Calculated properties

Crystal & Space group & Case & Theory & Remark & Result & experimental value \\
\hline
PdYC2 & Amm2 & NM calculation & DFT (r2SCAN) & - & V/N 13.7 A^3/atom & - \\
WMo2S6 & - & neutral Mo-on-W antisite in a sheet, 36-atom cell & DFT (PBE) & - & ionization energy 5.84 eV & - \\
CrB-type CoZr & - & NM calculation & DFT (r2SCAN) & - & bulk modulus B_0 148 GPa & CoZr (Pm-3m): bulk modulus 140 GPa (polycrystal, 296 K, ultrasonic) \\
CaCl2 & P4_2/nmc & - & r2SCAN+rVV10 & - & mass per unit volume 2.49 g cm⁻³; energy relative to competing phases 41 meV/atom; atomization energy per atom 4.38 eV per atom & CaCl2 (Pnnm): density 2.15 g/cm³ (given as specific gravity), cohesive energy 1217.4 kJ/mol (298 K, enthalpy of atomisation at 298.15 K) \\
Si2H4Cl3 & P1 & - & PBE+D3 & - & mass per unit volume 1.62 g cm⁻³ & - \\
SrAu2Ge2 & I4/mmm & - & DFT (r2SCAN) & - & mass per unit volume 9.39 g cm⁻³; energy relative to competing phases 67 meV/atom; atomization energy per atom 3.73 eV per atom; electronic DOS g(E_F) 0.44 per eV per atom & density 9.89 g/cm³ (ThCr2Si2 type, X-ray density, X-ray diffraction) \\
Ca2GaAlSi2 & Imm2 & - & r2SCAN+rVV10 & - & V/N 21.4 A^3/atom & - \\
Sm2O5 & P4/mbm & - & DFT (r2SCAN) & 4f levels left out & computed VBM–CBM gap 0.44 eV & - \\
Ni2LiSi & Fm-3m & - & DFT (LDA) & - & mass per unit volume 6.37 g cm⁻³; electronic DOS g(E_F) 0.52 per eV per atom & - \\
M-type TaLuO4 & - & - & DFT (r2SCAN) & - & mass per unit volume 9.77 g cm⁻³; energy relative to competing phases -59 meV/atom; atomization energy per atom 7.42 eV per atom & TaLuO4 (phase not stated): density 9.75 g/cm³ \\
Na2HgGeTe4 & I-42m & - & HSEsol & - & V/N 29.0 A^3/atom & - \\
AlSiSe & R-3m & - & r2SCAN+rVV10 & - & computed smallest direct band-gap energy E_g,dir 2.06 eV & - \\